First-principles data

Within r²SCAN, SrBr<sub>2</sub>O<sub>4</sub> (space group Fddd) is found to have a volume of 17 Å³/atom.
Within r²SCAN, 1T-IrTe<sub>2</sub> (non-spin-polarized) is found to have a volume of 25 Å³/atom. As measured, IrTe2 (C2) has a volume of 23.77 Å³/atom (100 K, diffraction).
LiCu<sub>2</sub>Ge (space group Fm-3m) was studied in AM05, where its volume equals 12 Å³/atom. When it is measured, the volume is 12.78 Å³/atom (diffraction).
ordered CoI<sub>1.5</sub>Cl<sub>0.5</sub> (space group I4<sub>1</sub>/acd) was studied in r2SCAN+rVV10, where its volume equals 35 Å³/atom.